Simulation summary

Crystal  Space group  Case  Method  Remark  Result  experiment
MgCd$_2$(PO$_4$)$_2$  P$\bar{1}$, triclinic  -  r2SCAN shifted to the HSE06 gap  -  refractive index at 589 nm for light polarized at 51° to a 1.69; refractive index at 589 nm in a direction 32° from the b axis 1.70; n(589 nm) at 47° from c 1.71  -
C15b HfNi$_5$  -  -  r²SCAN  -  net spin moment 0.24 μB/atom  -
Rh6Zn5Si  Immm  -  r²SCAN  -  C11 341 GPa; C12 158 GPa; C13 122 GPa; C22 290 GPa; C23 161 GPa; C33 336 GPa  -
Ca3Pd2Si4  C2/m  -  r²SCAN  -  cell volume per atom 19.8 Å³ per atom  -
olivine-type CaYGaO$_4$  Pnma, orthorhombic  ion: Mn2+, site: Y  a hybrid's calculation of manganese's light (HSE06 ΔSCF on r2SCAN+U's structure, scaled to measurement)  -  Mn²⁺ emission energy 2.17 eV  -
MgRu2Sn  Fm-3m  -  r²SCAN  -  nearest-neighbour Mg–Ru distance 2.72 angstrom; nearest-neighbour Ru–Sn distance 2.72 angstrom  -
C9H5N  P-1  at 3 GPa  r2SCAN+D3(BJ)  -  cell volume per atom 9.1 Å³ per atom  C9H5N (P-1) at ambient pressure: volume = 11.28 Å³/atom (120 K, diffraction)
Hf$_5$TiN$_5$  C2/m, monoclinic  -  r²SCAN  -  EFG tensor eigenvalue V$_{zz}$ for Ti -2.10 ×10²¹ V/m²; η$_Q$(Ti) 0.89; Ti quadrupolar coupling constant C$_Q$ (absolute value) 12.5 MHz; highest Ti NQR frequency 2.46 MHz  -
TaTiO$_x$ glass (Ta:Ti = 63:37)  -  -  r2SCAN with HSE06's shift  a learned potential made the glass  calculated optical band gap (Tauc) 4.217 eV; refractive index at a wavelength of 633 nm 2.214  -
La3Mo4O16F  P-1  Mo on La's site, site 2i at 0.28 0.66 0.11  r2SCAN with HSE06 band edges  -  zero-phonon line (ZPL) for hole capture at q = +1 2.69 eV; reorganisation energy λ for hole capture by a centre of charge +1 1.14 eV; PL band maximum ħω_max for radiative capture of a VBM hole in charge state +1 1.56 eV; emission bandwidth at 300 K for hole capture by a center of charge +1 0.71 eV  -
Ca$_2$ScAg$_2$  P4/mbm, tetragonal  -  r²SCAN  -  interband part of Im ε(ω) at a photon energy of 0.5 eV 79; interband part of Im ε(ω) at a photon energy of 0.75 eV 53; interband part of Im ε(ω) at a photon energy of 1 eV 40; interband part of Im ε(ω) at a photon energy of 1.25 eV 29; interband part of Im ε(ω) at a photon energy of 1.5 eV 22; interband part of Im ε(ω) at a photon energy of 2 eV 14  -
Ag$_4$In$_3$Sn  Pmm2, orthorhombic  -  r²SCAN  -  L* value 92; a* value 0.00; b* (CIELAB color) 1; CIELAB chroma C* 1  -
CsRbSn$_2$Br$_6$  R32, rhombohedral  -  r²SCAN  doubtful: the cell and its end members may not have kept one structure  ΔH$_{mix}$ relative to CsSnBr$_3$ (R$\bar{3}$c) and RbSnBr$_3$ (R$\bar{3}$c) 1.608 meV per atom  -
LiAlSnSiN$_4$  Pc, monoclinic  -  r²SCAN  -  E$_f$ -0.97 eV atom⁻¹  -
Gd$_5$V$_2$O$_{12}$  C2, monoclinic  -  r2SCAN+U  -  C11 293 GPa; C12 105 GPa; C13 119 GPa; C22 245 GPa; C23 85.4 GPa; C33 245 GPa  -
Y$_3$Cu$_4$Sn$_4$  Immm, orthorhombic  -  r²SCAN  -  cell volume per atom 20.6 Å³ per atom  -
Sr$_6$SeTe$_5$  C2/m, monoclinic  Bi dopant on a Te site (site 1 of 3), 1 of 15 replaced  MACE-MPA-0+D3(BJ) (machine-learned potential)  -  substitution energy 2.08 eV  -
Ge$_3$Si$_2$O(PO$_4$)$_6$  P$\bar{3}$1c, trigonal  -  HSE  -  cell volume per atom 12.8 Å³ per atom  volume = 12.69 Å³/atom (diffraction)
BaYZn$_2$Ge$_2$  P6$_3$/mmc, hexagonal  -  r²SCAN  -  interband part of Im ε(ω) at a photon energy of 3 eV 12; interband part of Im ε(ω) at a photon energy of 5 eV 8.5  -
HgIrCl$_6$  C2, monoclinic  two-dimensional crystal, number of layers: 2  r2SCAN+D3(BJ)  -  net spin moment 0.12 μB/atom  -
VWMo$_3$  Cmcm, orthorhombic  -  r²SCAN  -  L* value 81; a* value 1; b* (CIELAB color) 0.00; CIELAB chroma C* 1  -
NaTlMnCl4  P21/m  -  r2SCAN+U+rVV10  -  paramagnetic Curie–Weiss temperature -6.8 K  -
TaNi$_2$Ga  P4/mmm, tetragonal  fixed VNi$_2$Ga cell  HSE  -  D(E) averaged from about 0.2 eV below to about 0.2 eV above E$_F$ 0.529 states/eV per atom; Fermi-surface average of v$_F$ 5.676 10⁵ m/s  -
CoRh5Al6  Immm  -  r²SCAN  -  average atomic basin volume of cobalt from Bader analysis 16.4 Å3; average atomic basin volume of rhodium from Bader analysis 21.8 Å3; average atomic basin volume of aluminum from Bader analysis 5.1 Å3  -
In2Al2NSb3  P-4m2  -  GGA-PBEsol  -  E$_f$ 0.11 eV atom⁻¹  -
TmIrSn  P$\bar{6}$2m, hexagonal  -  r²SCAN  -  real relative permittivity (n² − k²) at 633 nm 6.4; optical dielectric constant (imaginary part, 633 nm) 11  -
BaHfAs2O8  P-3  -  GGA-PBEsol  -  lowest zone-center optical phonon frequency (negative if imaginary) 39.23 cm-1; one-third of the trace of the high-frequency dielectric tensor 3.406; long-wavelength refractive index n$_∞$ averaged over polarisation directions 1.846; double refraction (n$_e$ − n$_o$) -0.013  -
VOTe  Pmmn  -  r2SCAN+rVV10  -  C11 166 GPa; C12 93.2 GPa; C13 13.7 GPa; C22 176 GPa; C23 13.2 GPa; C33 44.5 GPa  -
Li2NbO3  C2/m  -  HSE  -  unit-cell parameter a 5.207 angstrom; b-axis length 8.790 angstrom; unit-cell edge length c 5.234 angstrom  -
Ti$_2$Al  P6$_3$/mmc, hexagonal  -  r²SCAN  -  ⟨ε$_2$^inter⟩ (800–2500 nm) 25  -
monolayer GeSe on Al(111)  -  -  r2SCAN+rVV10 with HSE06 band edges  this method failed a lab check: a barrier's change between two contacts, against spectra  φ$_{Bn}$ 0.806 eV; φ$_{Bp}$ 1.064 eV  -
InAs(100)/AuGa$_2$ interface  -  -  r2SCAN with HSE06 band edges  this method failed a lab check: a barrier's change between two contacts on one III–V crystal; this method failed a lab check: a barrier's change between two nitrides or other such compounds on Si or Ge  φ$_{Bn}$ -0.299 eV; φ$_{Bp}$ 0.549 eV  -